{"compound": "In4AlP3As2", "space_group": "R3m", "method": "PET-MAD-S 1.6 (machine-learned potential)", "volume per atom [Å³ per atom]": 25.7}
{"compound": "platinum triiodide", "space_group": "No. 15", "system": "F_{I}, 8f (0.13, 0.43, 0.14), at equilibrium with the competing phases the host would decompose into", "method": "r2SCAN+rVV10 with HSE06 band edges", "formation energy at the VBM for charge state 0 [eV]": 0.31, "formation energy at the VBM for charge state -1 [eV]": 1.91, "formation energy at the VBM for charge state -2 [eV]": 2.88}
{"compound": "AuCu3-type Pt3Lu", "method": "r2SCAN", "principal component of the electric field gradient at the lutetium site [×10²¹ V/m²]": 0.00}
{"compound": "SnLa6Ge2Te3", "space_group": "No. 12", "method": "r2SCAN+rVV10", "theoretical electronic band gap E_g with SOC included [eV]": 0.00}
{"compound": "CdS1−xTex (x = 0.0625)/Hg0.375Mg0.625S0.5625Se0.4375 heterojunction grown on InP(001)", "method": "HSE06 + spin-orbit coupling", "E_c(Hg0.375Mg0.625S0.5625Se0.4375) - E_c(CdS0.9375Te0.0625) [eV]": 0.125, "E_v(CdS0.9375Te0.0625) - E_v(Hg0.375Mg0.625S0.5625Se0.4375) [eV]": 0.093, "theoretical E_g(CdS0.9375Te0.0625) [eV]": 1.790, "theoretical E_g(Hg0.375Mg0.625S0.5625Se0.4375) [eV]": 2.008}
{"compound": "NiFe3Ti4", "space_group": "No. 47", "method": "r2SCAN", "principal component of the electric field gradient at the nickel site [×10²¹ V/m²]": -0.41, "asymmetry parameter η of the Ni EFG tensor": 0.73, "Ni NQCC (absolute value) [MHz]": 1.60, "highest nuclear quadrupole resonance frequency of nickel [MHz]": 0.871}
{"compound": "Pa2N2S", "space_group": "No. 164", "method": "HSE06", "theoretical direct band gap [eV]": 0.30}
{"compound": "BiSr2RbO5", "space_group": "No. 71", "system": "(100) face, 6.3 Å thick film", "method": "r2SCAN", "surface energy [J m-2]": 0.75}
{"compound": "wurtz-stannite HgCu2SiS4", "method": "r2SCAN", "elastic constant C44 [GPa]": 26.1, "elastic constant C55 [GPa]": 26.8, "elastic constant C66 [GPa]": 27.1}
{"compound": "NbBaKS4", "space_group": "No. 62", "method": "r2SCAN+rVV10", "effective mass of electrons [m_0]": 2.00}
{"compound": "Sr2SeO4F2", "space_group": "No. 15", "system": "T/K = 600", "method": "r2SCAN", "lattice thermal conductivity along the a axis within a single 100 nm grain [W/(m K)]": 1.1, "phonon thermal conductivity in the b direction inside one 100 nm grain [W/(m K)]": 1.1, "c-axis lattice thermal conductivity of a single 100 nm grain [W/(m K)]": 1.3}
{"compound": "ReBa2KN4", "space_group": "No. 4", "method": "HSE06", "theoretical electronic band gap [eV]": 3.65}
{"compound": "Zn4Ag5", "space_group": "No. 139", "method": "r2SCAN", "avg. Bader charge (Ag) [e]": -0.20, "avg. Bader charge (Zn) [e]": 0.25}
{"compound": "ZnMg3O4", "space_group": "No. 156", "method": "r2SCAN", "E_f [eV per atom]": -2.59}
{"compound": "NiAl (110) on a CaTiO3 (100) substrate", "method": "r2SCAN+rVV10", "remark": "this method failed a lab check: a work of adhesion's change between two substrates", "work of separation (WoS) [J m-2]": 0.95, "metal–substrate work of adhesion W_a (not exceeding 2σ_metal) [J m-2]": 0.95, "angle of contact [deg]": 122}
{"compound": "hexagonal delafossite CuScO2", "system": "uniaxial strain ∥ [0001]: +2%", "method": "PBEsol", "lowest Γ-point phonon frequency excluding acoustic modes (imaginary reported as negative) [cm-1]": 59.07, "relative permittivity ε_r (electronic contribution, averaged over directions)": 6.120, "orientationally averaged refractive index in the long-wavelength limit": 2.474, "optical birefringence (extraordinary minus ordinary)": -0.150}
{"compound": "TlCsGeI4", "space_group": "No. 107", "method": "r2SCAN+rVV10", "effective mass of electrons [m_0]": 0.18}
{"compound": "PtNb2Te6", "space_group": "C2/m", "method": "HSE06", "remark": "doubtful: it includes the strain energy of another functional's geometry", "E_f [eV per atom]": -0.53}
{"compound": "C5H3ClCuN2O2", "space_group": "No. 7", "method": "r2SCAN+rVV10", "2p orbital population per N atom (occupied states)": 3.2, "band center ε_2p − E_VBM of occupied N states [eV]": -5.28, "1s orbital population per H atom (occupied states)": 0.6, "band center ε_1s − E_VBM of occupied H states [eV]": -6.31, "3p orbital population per Cl atom (occupied states)": 5.6, "band center ε_3p − E_VBM of occupied Cl states [eV]": -1.53}
{"compound": "Al3NaO6H2", "space_group": "No. 166", "method": "r2SCAN", "static k value": 18.5}
{"compound": "AgIr2Cr", "space_group": "No. 12", "method": "r2SCAN", "density [g/cm^3]": 15.60, "formation energy with respect to competing phases [meV atom⁻¹]": 111, "atomization energy per atom [eV per atom]": 5.23, "electronic DOS g(E_F) [per eV per atom]": 0.44}
{"compound": "eta′-Sn5Cu6", "expt.": "volume = 17.78 Å³/atom (diffraction)", "method": "RPBE", "volume per atom [Å³ per atom]": 19.0}
{"compound": "PtPd6Ti2", "space_group": "No. 12", "method": "r2SCAN", "principal component of the electric field gradient at the titanium site [×10²¹ V/m²]": -0.60, "asymmetry parameter η of the Ti EFG tensor": 0.58, "Ti NQCC (absolute value) [MHz]": 3.58, "highest nuclear quadrupole resonance frequency of titanium [MHz]": 0.740}
{"compound": "LaNa3As2", "space_group": "No. 12", "method": "PET-OMAD-S (machine-learned potential)", "volume per atom [Å³ per atom]": 23.7}